At the r2SCAN meta-GGA level, Ta5Fe4P4 (space group I4/m) shows an E above hull of 29 meV/atom, a cohesion energy of 6.21 eV/atom, a density of states at the Fermi energy of 0.48 per eV per atom, a γ_bare of 14.7 mJ/(mol K²), a ρ of 11.92 g/cm^3 and a heat of formation with spin-orbit effects included of -0.671 eV/atom. At the r2SCAN meta-GGA level, Zr2Pd3Cu (space group P4mm) shows an E above hull of 0.0 meV/atom, a cohesion energy of 5.26 eV/atom, a density of states at the Fermi energy of 0.30 per eV per atom, a γ_bare of 4.26 mJ/(mol K²) and a ρ of 9.34 g/cm^3. According to r2SCAN meta-GGA, Gd2S3-type Y2O3 has a phonon contribution to the entropy (T = 50 K) of 5.5 J/(mol K), a phonon contribution to the entropy (T = 100 K) of 23.5 J/(mol K), a phonon contribution to the entropy (T = 200 K) of 67.0 J/(mol K), a phonon contribution to the entropy (T = 298 K) of 104.0 J/(mol K), a phonon contribution to the entropy (T = 600 K) of 182.0 J/(mol K) and a phonon contribution to the entropy (T = 1000 K) of 243.5 J/(mol K). In the lab, Y2O3 (cubic, Ia-3) shows a standard entropy of 99 J/(mol K) (298 K). According to r2SCAN meta-GGA, Y2Ti4Cu3N3 (space group C2/c) has an E above hull of 71 meV/atom, a cohesion energy of 5.48 eV/atom, a density of states at the Fermi energy of 0.65 per eV per atom, a γ_bare of 18.5 mJ/(mol K²) and a ρ of 6.06 g/cm^3. At the PBEsol+DMFT level, Al2Co5Ni (space group I4/mmm) shows a Sommerfeld constant of 73.088 mJ/(mol K²). According to r2SCAN meta-GGA, Ca2ScO3 (space group Immm) has an E above hull of 92 meV/atom, a cohesion energy of 5.92 eV/atom, a density of states at the Fermi energy of 0.28 per eV per atom, a γ_bare of 3.90 mJ/(mol K²) and a ρ of 3.79 g/cm^3. According to r2SCAN meta-GGA, Mg3Ag2In3 (space group R32) has an E above hull of 53 meV/atom, a cohesion energy of 2.36 eV/atom, a density of states at the Fermi energy of 0.37 per eV per atom, a γ_bare of 7.04 mJ/(mol K²) and a ρ of 6.19 g/cm^3. At the r2SCAN meta-GGA level, Ba2LaRh4Sb3 (space group P-4m2) shows an E above hull of 54 meV/atom, a cohesion energy of 4.59 eV/atom, a density of states at the Fermi energy of 0.56 per eV per atom, a γ_bare of 13.1 mJ/(mol K²), a ρ of 8.19 g/cm^3 and a heat of formation with spin-orbit effects included of -0.844 eV/atom. At the r2SCAN meta-GGA level, ScTa3Ru4 (space group Pmmm) shows an E above hull of 47 meV/atom, a cohesion energy of 7.14 eV/atom, a density of states at the Fermi energy of 0.77 per eV per atom, a γ_bare of 14.56 mJ/(mol K²), a ρ of 13.02 g/cm^3 and a heat of formation with spin-orbit effects included of -0.515 eV/atom. At the PBEsol+DMFT level, Nb3WO8 (space group R3m) shows a Sommerfeld constant of 40.67 mJ/(mol K²). At the r2SCAN meta-GGA level, NbCr4Al (space group F-43m) shows an E above hull of 220 meV/atom, a cohesion energy of 3.91 eV/atom, a density of states at the Fermi energy of 0.42 per eV per atom, a γ_bare of 5.94 mJ/(mol K²) and a ρ of 6.91 g/cm^3. At the r2SCAN+U level, NaFeGe2O6 (space group C2/c) shows a phonon contribution to the entropy (T = 50 K) of 11 J/(mol K), a phonon contribution to the entropy (T = 100 K) of 45 J/(mol K), a phonon contribution to the entropy (T = 200 K) of 124 J/(mol K), a phonon contribution to the entropy (T = 298 K) of 191 J/(mol K), a phonon contribution to the entropy (T = 600 K) of 338 J/(mol K) and a phonon contribution to the entropy (T = 1000 K) of 458 J/(mol K). At the DFT (PBEsol) level, scheelite-type CaMoO4 (space group I41/a) shows a directionally averaged linear coefficient of thermal expansion (CTE) at 300 K of 12.46 10⁻⁶/K, a Grüneisen γ(300 K) of 1.244, a Cp (300 K) of 115.08 J/(mol K) and a third-law entropy at 298.15 K of 123.06 J/(mol K). Experimentally, CaMoO4 (I41/a) has a linear thermal expansion coefficient of 15.9 10⁻⁶/K (scheelite, polycrystal, 298 to 1123 K, dilatometry), a Grüneisen parameter of 0.884 (293 K, Hill average from single-crystal elastic constants), a heat capacity of 117.04 J/(mol K) (298 K) and a standard entropy of 122.6 J/(mol K) (298.15 K, evaluated compilation). According to r2SCAN meta-GGA, Sc2Mo4Si5 (space group Ibam) has an E above hull of 33 meV/atom, a cohesion energy of 5.56 eV/atom, a density of states at the Fermi energy of 0.46 per eV per atom, a γ_bare of 12.0 mJ/(mol K²) and a ρ of 6.11 g/cm^3. According to r2SCAN meta-GGA, Ba3Cu2Zn2P4 (space group P-3m1) has an E above hull of 20 meV/atom, a cohesion energy of 3.61 eV/atom, a density of states at the Fermi energy of 0.06 per eV per atom, a γ_bare of 1.6 mJ/(mol K²) and a ρ of 5.26 g/cm^3. At the r2SCAN meta-GGA level, Mg2WPd9 (space group P4/mmm) shows an E above hull of 14 meV/atom, a cohesion energy of 4.37 eV/atom, a density of states at the Fermi energy of 0.50 per eV per atom, a γ_bare of 14.3 mJ/(mol K²), a ρ of 10.91 g/cm^3 and a heat of formation with spin-orbit effects included of -0.340 eV/atom. At the PBEsol+DMFT level, Y3PdAg2 (space group P4/mmm) shows a Sommerfeld constant of 11.274 mJ/(mol K²). At the r2SCAN, harmonic level, B3 BeS shows an ω_upper/ω_lower of the lowest phonon gap (r2SCAN, 1 if none) of 1.33, a r2SCAN zero-point vibrational energy of 75.5 meV/atom and a vib. entropy (298 K, r2SCAN) of 29.6 J/(mol K). As measured, it has a standard entropy of 34 J/(mol K) (298 K). According to r2SCAN meta-GGA, Y3Ni7Si2 (space group R-3m) has an E above hull of 48 meV/atom, a cohesion energy of 5.08 eV/atom, a density of states at the Fermi energy of 0.71 per eV per atom, a γ_bare of 20.0 mJ/(mol K²) and a ρ of 7.02 g/cm^3. At the r2SCAN, harmonic level, AgSbO3 (space group Pmma) shows an ω_upper/ω_lower of the lowest phonon gap (r2SCAN, 1 if none) of 1.05, a r2SCAN zero-point vibrational energy of 61.8 meV/atom and a vib. entropy (298 K, r2SCAN) of 115.0 J/(mol K). At the PBEsol+DMFT level, TaNbSi2C4 (space group P3m1) shows a Sommerfeld constant of 7.144 mJ/(mol K²). According to r2SCAN meta-GGA, Pt7InBi2P2 (space group I4/mmm) has an E above hull of 0.0 meV/atom, a cohesion energy of 4.96 eV/atom, a density of states at the Fermi energy of 0.25 per eV per atom, a γ_bare of 7.1 mJ/(mol K²), a ρ of 14.16 g/cm^3 and a heat of formation with spin-orbit effects included of -0.441 eV/atom. At the r2SCAN meta-GGA level, LaMgB12 (space group P4/mmm) shows an E above hull of 76 meV/atom, a cohesion energy of 6.03 eV/atom, a density of states at the Fermi energy of 0.08 per eV per atom, a γ_bare of 2.7 mJ/(mol K²) and a ρ of 3.46 g/cm^3. At the r2SCAN, harmonic, at constant volume level, Mg2Pt3O8 (space group C2/m) shows a harmonic vibrational heat capacity at 298 K calculated with r2SCAN of 234 J/(mol K). At the self-consistent phonons (a learned potential corrected by r2SCAN+rVV10, on DFT's structure as the potential relaxed it when warm) level, Mg2CdS3 (space group Fdd2) shows a SCPH phonon entropy S_ph(300 K) from an ML potential with an r²SCAN correction of 171.6 J/(mol K), a SCPH phonon free energy at 300 K using a machine-learned potential corrected to r2SCAN of -2.5 meV/atom, a SCPH atomic volume at 300 K using an r2SCAN-corrected potential of 23.44 A^3/atom and an anharmonicity measure σ at 300 K from SCPH with an r2SCAN+rVV10-corrected potential of 0.237. According to r2SCAN+rVV10, Sb2S3 (space group P21/c) has a phonon contribution to the entropy (T = 50 K) of 28.5 J/(mol K), a phonon contribution to the entropy (T = 100 K) of 69.0 J/(mol K), a phonon contribution to the entropy (T = 200 K) of 133.0 J/(mol K), a phonon contribution to the entropy (T = 298 K) of 177.5 J/(mol K), a phonon contribution to the entropy (T = 600 K) of 261.0 J/(mol K) and a phonon contribution to the entropy (T = 1000 K) of 324.0 J/(mol K). Measurements on Sb2S3 (orthorhombic, Pnma) find a standard entropy of 182 J/(mol K). According to r2SCAN meta-GGA, Ba3Ge2Bi (space group Pmc21) has an E above hull of 66 meV/atom, a cohesion energy of 3.52 eV/atom, a density of states at the Fermi energy of 0.46 per eV per atom, a γ_bare of 6.54 mJ/(mol K²), a ρ of 5.62 g/cm^3 and a heat of formation with spin-orbit effects included of -0.829 eV/atom. At the r2SCAN, harmonic level, ZnAlON (space group Pmc21) shows an ω_upper/ω_lower of the lowest phonon gap (r2SCAN, 1 if none) of 1.02, a r2SCAN zero-point vibrational energy of 79.1 meV/atom and a vib. entropy (298 K, r2SCAN) of 64.4 J/(mol K). According to r2SCAN+rVV10, Ba2BiMnSe5 (space group Cmc21) has an E above hull of 39 meV/atom, a cohesion energy of 4.06 eV/atom, a density of states at the Fermi energy of 0.37 per eV per atom, a γ_bare of 7.92 mJ/(mol K²), a ρ of 5.83 g/cm^3 and a heat of formation with spin-orbit effects included of -1.367 eV/atom. At the r2SCAN meta-GGA level, ZrAg2Zn (space group F-43m) shows an E above hull of 80 meV/atom, a cohesion energy of 3.32 eV/atom, a density of states at the Fermi energy of 0.39 per eV per atom, a γ_bare of 3.68 mJ/(mol K²) and a ρ of 8.85 g/cm^3. At the r2SCAN meta-GGA level, L12 Pd3Cu shows a C_v(50 K) of 30.8 J/(mol K), a C_v(100 K) of 68.4 J/(mol K), a C_v(200 K) of 90.0 J/(mol K), a C_v(298 K) of 95.2 J/(mol K), a C_v(600 K) of 98.8 J/(mol K) and a C_v(1000 K) of 99.2 J/(mol K). According to PBEsol+DMFT, Rh6ZnGaSn4 (space group P6/mmm) has a Sommerfeld constant of 22.03 mJ/(mol K²).